Simulation summary

[r2SCAN] Sr3Pt2Ga4 intermetallic in C2/m: volume per atom = 24 Å³/atom
[r2SCAN] HgIn intermetallic in R-3m: volume per atom = 26 Å³/atom; vs experiment: volume = 24.12 Å³/atom (diffraction)
[r2SCAN+rVV10] C2H6Cd in P21/c: volume per atom = 10 Å³/atom; vs experiment: volume = 11.16 Å³/atom (150 K, diffraction)
[PET-OMAD-S (machine-learned potential)] cesium gallium telluride (CsGaTe2) in Ama2: volume per atom = 44 Å³/atom; vs experiment: CsGaTe2 (C2/c): volume = 38.40 Å³/atom (diffraction)
[r2SCAN] MgSi0.125Ge0.875N2 in Pna21, substitutionally disordered alloy: volume per atom = 12 Å³/atom
[r2SCAN+U+rVV10] Na4CuO3 in Cc: volume per atom = 14 Å³/atom
[r2SCAN] antifluorite Be2B: volume per atom = 8 Å³/atom; vs experiment: volume = 8.49 Å³/atom (diffraction)
[PBEsol] CuMn3Ag2 intermetallic in Pm: volume per atom = 14 Å³/atom
[r2SCAN+rVV10] GeI2 in P63mc: volume per atom = 36 Å³/atom; vs experiment: GeI2 (P-6m2): volume = 32.94 Å³/atom (diffraction)
[r2SCAN] Ti6TaSn3 intermetallic in P21/m: volume per atom = 18 Å³/atom
[PET-MAD-S 1.6 (machine-learned potential)] ZnAgCuGeS4 in I-4: volume per atom = 20 Å³/atom
[r2SCAN+U] NiAsO2 in R-3m: volume per atom = 11 Å³/atom